Simulation summary

Cu2NiF5 [Cmcm, No. 63] by r²SCAN+U => formation energy -1.78 eV per atom
MgAs2O6 [P-31m, No. 162] by DFT (r2SCAN) => formation energy -1.82 eV per atom
high-temperature germanium disulfide by optB88-vdW => formation energy -0.34 eV per atom [measured: formation enthalpy -125 kJ/mol (at 298 K, by fluorine bomb calorimetry)]
Mo2SnC [R3m] by vdW-DF3-opt2 (remark: doubtful: it includes the strain energy of another functional's geometry) => formation energy 0.00 eV per atom
Sc3Co2Ge7 [Cmmm, No. 65] by DFT (r2SCAN) => formation energy -0.43 eV per atom
C8H2Ag5N5O9 [P-1, No. 2] by r²SCAN+rVV10 => formation energy 0.08 eV per atom
Co4Sn5 [P2/m] by DFT (r2SCAN) => formation energy 0.06 eV per atom
Sr3Fe2O5 [Cmmm, No. 65] by r²SCAN+U => formation energy -2.39 eV per atom
BaSrCaPd3O6 [Fmmm, No. 69], no spin by DFT (r2SCAN) => formation energy -1.89 eV per atom
MoPtPdNi [P4mm, No. 99] by r²SCAN+rVV10 => formation energy -0.13 eV per atom
BeTa2SiO8 [I-4m2] by DFT (r2SCAN) => formation energy -3.00 eV per atom
Ca3As2O6 [P21/c, No. 14] by DFT (r2SCAN) => formation energy -2.48 eV per atom
C4H12CuN2O4 [P21/c, No. 14] by r²SCAN+rVV10 => formation energy -0.58 eV per atom
ordered Cs0.75K0.25S [Immm, No. 71] by r²SCAN+rVV10 => formation energy -1.09 eV per atom
L12 Pt3Al by DFT (r2SCAN) => formation energy -0.72 eV per atom [measured: Pt3Al (P4/mbm): formation enthalpy -280 kJ/mol (quoted from the de Boer 1988 and Pretorius 1991 compilations)]
BeGeN2 [Pna21, No. 33] by hybrid DFT (HSE06) => formation energy -0.69 eV per atom
Ba2ZrS4 [Pnma, No. 62] by r²SCAN+rVV10 => formation energy -2.15 eV per atom
Mg6Sn2Ge [P-3m1] by DFT (r2SCAN) => formation energy -0.28 eV per atom
Sc2MgAg [P4/mmm, No. 123] by DFT (r2SCAN) => formation energy -0.15 eV per atom
KCo4(PO4)3 [Pnnm, No. 58] by r²SCAN+U => formation energy -2.12 eV per atom
NiRh2Cu6 [P-1, No. 2] by DFT (r2SCAN) => formation energy 0.04 eV per atom
TaFe2Ni2Zn [Imm2], 1 + 1 superlattice by DFT (LDA) (remark: doubtful) => formation energy -0.18 eV per atom
Ca2HfMoO6 [P21/c, No. 14] by r²SCAN+U => formation energy -3.18 eV per atom
Nd8PaO4(AsO4)7 [P1] by DFT (r2SCAN) => formation energy -2.68 eV per atom